When trigonal NbSnSSe3 (P3m1) is calculated with optB86b-vdW, the calculated E_g is 0.00 eV.

We ran HSE06 hybrid DFT on wolframite-type MgMoO4 (P2/c) and found that its calculated E_g is 3.95 eV. In experiments on MgMoO4 (C2/m), the band gap is 4.97 eV (single crystal, optical absorption edge).

When rhombohedral Fe8Al (R-3) is calculated with r2SCAN meta-GGA, the calculated E_g is 0.00 eV.

When TiMoFe2As4 (Pm) is calculated with r2SCAN meta-GGA, the calculated E_g is 0.00 eV.

We ran r2SCAN+rVV10 on AlSiS3 (P-31m) and found that its calculated E_g is 2.55 eV.

When triclinic C10H10Cl2HgN6O2 (P-1) (at 1 gigapascals) is calculated with r2SCAN+D3(BJ), the calculated E_g is 2.43 eV.

When orthorhombic PdSe2 (Pbca) (under uniaxial strain of -2% in the [100] direction) is calculated with optPBE-vdW, the calculated E_g is 0.00 eV. In the lab, unstrained PdSe2 (distorted pyrite-type orthorhombic, Pbca) shows a band gap of 0.4 eV.

We ran HSE06 hybrid DFT on triclinic Fe8HfSe15 (P1) and found that its calculated E_g is 0.60 eV.